Al5N2As3 (I-4m2) was studied in PBEsol, where its transverse speed of sound in a polycrystal equals 3.806 km/s and its elastic Debye temperature equals 493.4 K. SrMgCl4 (I41/a) was studied in r2SCAN+rVV10, where its lattice thermal conductivity along a at 300 K by the Boltzmann equation in r2SCAN equals 1.28 W/(m K), its lattice thermal conductivity along b at 300 K by the Boltzmann equation in r2SCAN equals 1.28 W/(m K), its lattice thermal conductivity along c at 300 K by the Boltzmann equation in r2SCAN equals 1.14 W/(m K), its free path beyond which half of the heat is carried at 300 K by the Boltzmann equation in r2SCAN equals 9.3 nm, its mean lattice thermal conductivity with one isotope of each element at 300 K by the Boltzmann equation in r2SCAN equals 1.24 W/(m K) and its share of the heat-carrying phonons' scattering that is by four-phonon collisions at 300 K by the Boltzmann equation in r2SCAN equals 13.0 %. Hf4CN3 (R-3m, No. 166) was studied in r²SCAN, where its states at the Fermi level equals 0.26 per eV per atom. V4O5F7 (P1) was studied in r2SCAN+U, where its hole mass (at 34° from the normal to the ac plane) equals 2.8 m_e, its hole mass (at 36° from the normal to the ab plane) equals 13 m_e and its hole mass (at 35° from a) equals 14 m_e. La3InSe2 (Immm, No. 71) was studied in HSE06, where its calculated band gap equals 0.00 eV. The 121Sb Mössbauer spectrum of HfTiCSb (P-6m2, No. 187) was studied in r²SCAN, where its mean isomer shift against InSb equals 0.23 mm/s. Y7PBr12 (R-3, No. 148) was studied in r2SCAN+rVV10, where its mean Bader charge (Y) equals 1.73 e, its mean Bader charge (P) equals -2.73 e and its mean Bader charge (Br) equals -0.78 e. Within r2SCAN + SOC, electrons in Cd4OS3 (Pmn2_1, No. 31) is found to have a highest power factor over relaxation time (300 K) of 1.5 ×10¹⁰ W/(m K² s), a highest power factor over relaxation time (600 K) of 4.1 ×10¹⁰ W/(m K² s) and a highest power factor over relaxation time (900 K) of 7.4 ×10¹⁰ W/(m K² s). Mg4VO5 (I4/m, No. 87) was studied in r2SCAN+U, where its rms displacement along one axis at 298 K (Mg) equals 0.064 Å, its rms displacement along one axis at 298 K (V) equals 0.053 Å and its rms displacement along one axis at 298 K (O) equals 0.063 Å. Within r²SCAN, Mg4CuZn (I422) is found to have a calculated band gap of 0.00 eV. Within HSE06, the v_Zr–Ta_Hf complex in ordered Hf0.5Zr0.5O2 (Pc, No. 7) (ordered arrangement of the alloy atoms) (remark: some electrons of Ta_Hf–v_Zr(-7) may be the host's own; Ta_Hf–v_Zr(-7) may not be converged; Ta_Hf–v_Zr can rearrange into a lower defect) is found to have a metastable transition level above valence band (-6/-7) of 5.42 eV and a metastable transition level below conduction band (-6/-7) of 0.16 eV. Within r²SCAN, K3GaAl8 (I-4m2) is found to have an energy of formation of -0.05 eV/atom. Sr2Au3Si (R-3m, No. 166) was studied in optB88-vdW, where its lowest optical phonon at the zone centre (negative if imaginary) equals 29.45 cm⁻¹. Within r²SCAN, Ca2Pd2In (C2/c, No. 15) is found to have a percent change of axes for 1 percent of volume (a) of 0.31, a percent change of axes for 1 percent of volume (b) of 0.40 and a percent change of axes for 1 percent of volume (c) of 0.26. Within MACE-MPA-0 (machine-learned potential), SrLa (P4/nmm, No. 129) (remark: without LO-TO splitting) is found to have a top optical phonon of 109 cm-1. christelite (Cu2Zn3(SO4)2(OH)6·4H2O) was studied in r²SCAN, where its gap slope with pressure equals -18.2 meV/GPa, its calculated gap slope with log volume equals 0.75 eV, its calculated least direct gap slope with log volume equals 0.82 eV, its log moment slope with log volume equals 0.02 and its hydrostatic bulk modulus equals 41.3 GPa. Within PET-OMat-S (machine-learned potential), MgHgZnSe3 (Pmm2) is found to have a lowest optical phonon at the zone centre (negative if imaginary) of 23.24 cm⁻¹, a mean lattice thermal conductivity at 300 K of 1.758 W/(m K) and a mean lattice thermal conductivity at 300 K with a single isotope of each element of 1.794 W/(m K). Within r2SCAN+rVV10, C10H18O6Zn (P21/c) is found to have a hole mass (at 3° from a) of 8.6 m_e. Cs2NaLi3Sb2 (Pm, No. 6) was studied in r2SCAN+rVV10, where its nearest neighbours (Li–Sb) equals 2.77 Å, its nearest neighbours (Li–Li) equals 2.85 Å, its nearest neighbours (Na–Sb) equals 3.00 Å and its nearest neighbours (Cs–Li) equals 3.56 Å. ordered Ba0.5Ca0.5Sn (Cmcm, No. 63) was studied in r²SCAN, where its states at the Fermi level per eV per atom of its element (Ba 5d) equals 0.36, its states at the Fermi level per eV per atom of its element (Ca 3d) equals 0.30, its states at the Fermi level per eV per atom of its element (Sn 5s) equals 0.018 and its states at the Fermi level per eV per atom of its element (Sn 5p) equals 0.24. In4Se3 (Pnnm) (at 300 K) was studied in r2SCAN+rVV10, where its lattice thermal conductivity (a) equals 0.66 W/(m K), its lattice thermal conductivity (b) equals 0.56 W/(m K) and its lattice thermal conductivity (c) equals 1.2 W/(m K). Experimentally, it has a thermal conductivity of 1 W/(m K) (polycrystal, 298 K, spark plasma sintered, micron-sized grains) and a thermal conductivity of 0.84 W/(m K) (polycrystal, 323 K, less the electrons' part, laser flash). Y6FeGa2 (P-62m) was studied in r²SCAN (remark: metallic, and in good metals electrons carry most of the heat), where its bulk over shear modulus equals 2.07, its longitudinal sound speed equals 4.24 km/s, its transverse sound speed equals 2.30 km/s, its mean sound speed equals 2.56 km/s, its Debye temperature equals 258 K and its minimum lattice thermal conductivity equals 0.56 W/(m K). SrAu2CuGe (Imm2, No. 44) was studied in HSE06, where its density of states within about 0.2 eV of the Fermi level equals 0.333 states/eV per atom. Within r²SCAN, Sc2Co (I4/mmm, No. 139) is found to have an absorption of a small sphere in water (400 to 700 nm) of 16 μm²/μm³ and an absorption of a small sphere in water (700 to 1350 nm) of 5.5 μm²/μm³.